Simulation summary

At the r2SCAN level, Mn4GeSe8 (F-43m) shows a ΔH$_f$ of -0.62 eV per atom.

According to r2SCAN, a statistically disordered mixed crystal of Nb$_{1-x}$Cr$_x$ (x = 0.5) (No. 229) has a ΔH$_f$ of 0.19 eV per atom.

According to rSCAN, Nb$_2$C (No. 164) has a ΔH$_f$ of -0.64 eV per atom. As measured, Nb2C (phase not stated) has a formation enthalpy of -45.4 kcal/mol (298 K).

At the r2SCAN level, YSc3Ga2 (Immm) shows a ΔH$_f$ of -0.47 eV per atom.

At the r2SCAN+U level, MnRhTeO$_6$ (No. 163) shows a ΔH$_f$ of -1.34 eV per atom.

According to r2SCAN, YTiPd (No. 129) has a ΔH$_f$ of -0.48 eV per atom.

At the r2SCAN+rVV10 level, Ta$_2$Se$_5$ (No. 12) shows a ΔH$_f$ of -0.79 eV per atom.

At the B3LYP level, zircon-type YbPO$_4$ shows a ΔH$_f$ of -3.02 eV per atom. Experimentally, it has a formation enthalpy of -1937 kJ/mol (powder, 298 K, oxide-melt drop solution calorimetry).

According to LDA, ZrTa$_2$GaC$_2$ (No. 186) (remark: doubtful: it includes the strain energy of another functional's geometry) has a ΔH$_f$ of -0.71 eV per atom.

At the r2SCAN level, K$_3$NaSe$_4$O$_{10}$ (No. 6) shows a ΔH$_f$ of -1.24 eV per atom.

At the r2SCAN level, Th4Sb3Te (Cmmm) shows a ΔH$_f$ of -1.12 eV per atom.

At the r2SCAN level, YMnB (Cmcm) shows a ΔH$_f$ of -0.13 eV per atom.

According to r2SCAN, a statistically disordered mixed crystal of (Y$_x$Gd$_{1-x}$)$_2$O$_3$ (x = 0.75) (No. 206) has a ΔH$_f$ of -3.83 eV per atom.

At the BEEF-vdW level, MoSnS2Se2 (Pm) shows a ΔH$_f$ of -0.38 eV per atom.

At the r2SCAN level, Ag2CuSbS4 (I-42m) shows a ΔH$_f$ of -0.20 eV per atom.

According to MS2, B1 AgCl has a ΔH$_f$ of -0.39 eV per atom. When it is measured, the formation enthalpy is -127.1 kJ/mol (chlorargyrite, 298.15 K).